{"formula": "orthorhombic Nb₂BaO₆", "sg": "Pbam", "experiment": "Nb2BaO6 (C2221): band gap 3.77 eV (powder, diffuse reflectance)", "xc": "hybrid DFT (HSE06)", "calculated E_gap [eV]": 4.13}
{"formula": "Ag(001)/TaN(112̄0) (ε-TaN type)", "xc": "r2SCAN+rVV10", "work of separation [J m⁻²]": 1.32, "effective work of adhesion min(W_sep, 2γ_metal) [J m⁻²]": 1.32, "angle of contact [deg]": 89, "interfacial spacing d [Å]": 2.20}
{"formula": "orthorhombic Al₄BaO₇", "sg": "Pmn2₁", "case": "Cl atom occupying an O lattice site (ClO), 4b site (0.13, 0.73, 0.83)", "xc": "hybrid DFT (HSE06)", "(1−/1+) charge transition level above the VBM [eV]": 5.61, "(1−/1+) charge transition level below the CBM [eV]": 0.45}
{"formula": "monoclinic Zn₂HgSe₃", "sg": "Cc", "case": "(010) face, slab thickness = 18.5 Å", "xc": "DFT (LDA)", "calculated min. direct gap [eV]": 0.886}